Compound; Space group; Case; Functional; Remark; Average volume per atom [Å^3/atom]; observed
chalcopyrite MgSiP2; I-42d; -; HSE; -; 20.8; volume 20.65 Å³/atom (diffraction)
Sc4Rh2AgIn; R-3m; -; r²SCAN; -; 18.7; -
Ag2Ni2SbO6; C2/m, #12; -; r2SCAN+U; -; 13.4; -
Ba2YPoO6; R-3, #148; -; r²SCAN; -; 16.3; -
BaCaZn2Bi2H2; Pm; 2 + 2 superlattice; HSE; -; 22.9; -
Tl2NiGeO5; P-1; -; r2SCAN+U; -; 15.3; -
Ba4AgZn; P4/mmm; -; HSE03+SOC; -; 44.8; -
Hg3Mg4Se7; R3; -; GGA-PBEsol; -; 27.2; -
Mo3N2; R-3c, #167; -; HSE; -; 11.1; -
MgHfPtCu; F-43m, #216; -; r²SCAN; -; 16.4; -
Ti2TaPb; P4/mmm; -; r²SCAN; -; 18.7; -
SnS2; R-3m; -; rVV10; -; 23.6; -
HfTiSbSe6; P21/m; -; r2SCAN+rVV10; -; 25.3; -
K3YIr2O9; P6_3/mmc, #194; -; r²SCAN; -; 14.7; -
V3O4; I4_1md, #109; -; r²SCAN; -; 10.7; -
MnFe2MgN; P4/mmm, #123; -; r²SCAN; doubtful: it relaxed to a cell whose proportions differ from the given one's by over 8%; 12.1; -
NaCu2MnBr6; C2/c, #15; -; r2SCAN+U+rVV10; -; 25.6; -
HfTiCSb; P-6m2, #187; -; r²SCAN; -; 16.1; -
TaNbPd; P4/nmm, #129; -; optPBE-vdW; -; 17.3; -
YbC6; P63/mmc; -; r²SCAN; -; 10.2; -
Nb3Se3S; P6_3/m, #176; -; r²SCAN; -; 20.9; -
NiTlS; C2/m, #12; -; HISS; doubtful: it relaxed to a cell whose proportions differ from the given one's by over 8%; 21.8; -
Co3Rh; P6_3/mmc, #194; -; r²SCAN; -; 11.6; -
CrIn4; Im-3m, #229; -; GAM; -; 25.5; -